First-principles data

1. ordered In0.5Ga0.5S0.75Se0.25 (Cm, no. 8): r2SCAN meta-GGA (remark: doubtful: it includes the strain energy of another functional's geometry) formation energy from the elements -0.71 eV/atom
2. InGa2N3 (Cc, no. 9): r2SCAN+rVV10 LTC in the direction of easiest heat flow at room temperature from the phonon Boltzmann equation at the r2SCAN level 67.64 W/(m K), κL enhancement of the isotopically pure crystal over natural abundance at room temperature in r2SCAN with van der Waals interactions 6.6 %
3. sylvanite AgAuTe4: rVV10 K0 35 GPa; vs measured: bulk modulus = 41.1 GPa (low-pressure monoclinic P2/c, single crystal, 300 K, high-pressure XRD)
4. Y2Au/Ge(110) Schottky junction: r2SCAN with HSE06 band edges (remark: this method failed its lab check) Schottky barrier Φn 0.41 eV, Schottky barrier Φp 0.25 eV
5. SrCa4Cu2N4 (P4/ncc, no. 130): HSE06 hybrid DFT calculated minimum direct band gap 1.23 eV, calculated energy gap including spin-orbit interaction 1.18 eV
6. YSi2(001) (I41/amd) with a TaC(100) (Fm-3m) overlayer: r2SCAN+rVV10 ideal work of separation 1.43 J m⁻², closest atomic contact across the interface 1.90 Å, contact potential difference (CPD) -0.973 eV
7. ZrPtIn2 (Cmcm, no. 63): r2SCAN meta-GGA volume per atom 20.4 Å^3/atom
8. alpha-quartz silica, defect pair of an O vacancy and an As atom occupying a Si lattice site (V_O–As_Si): PBE0 (remark: the host may rearrange around As_Si–v_O(+2); As_Si–v_O(+2) may not be converged; the host may rearrange around As_Si–v_O(+1)) (+2/+1) CTL above the VBM 0.87 eV
9. AgIn0.5Al0.5Te2 (I-42d), random alloy: r2SCAN+rVV10 mean nearest-neighbour In–Te distance 2.80 Å, mean nearest-neighbour Al–Te distance 2.63 Å
10. Sr3MoO6 (C2/m, no. 12), at p = 20 GPa: mBEEF median photon energy of the optical transitions 8.698 eV
11. Sc4Ir2ZnGa (R-3m): r2SCAN meta-GGA imaginary part of the dielectric constant due to interband transitions at 3 eV 12, imaginary part of the dielectric constant due to interband transitions at 5 eV 14
12. chalcopyrite Ga0.5Al0.5N, holes: r2SCAN+SOC peak τ-scaled power factor σS²/τ at room temperature 30 ×10¹⁰ W/(m K² s), peak τ-scaled power factor σS²/τ at 600 K 77 ×10¹⁰ W/(m K² s), peak τ-scaled power factor σS²/τ at 900 K 120 ×10¹⁰ W/(m K² s)
13. Ag5Al3 (P1, no. 1): r2SCAN meta-GGA ρ × λ (worst axis) 14.0 ×10⁻¹⁶ Ω m²
14. CaFeRuGe2 (I-4m2, no. 119): r2SCAN meta-GGA volume-normalised absorption cross-section of a small spherical particle in water over 400–700 nm 14 μm²/μm³, volume-normalised absorption cross-section of a small spherical particle in water over 700–1350 nm 5.5 μm²/μm³
15. Rb4Pa3US12 (Im-3m, no. 229): r2SCAN+rVV10 highest spin moment in any atom-centred sphere 1.17 Bohr magnetons
16. ordered La3Zn1.5Cd0.5 (Amm2, no. 38): r2SCAN+SOC volume per atom 29.5 Å^3/atom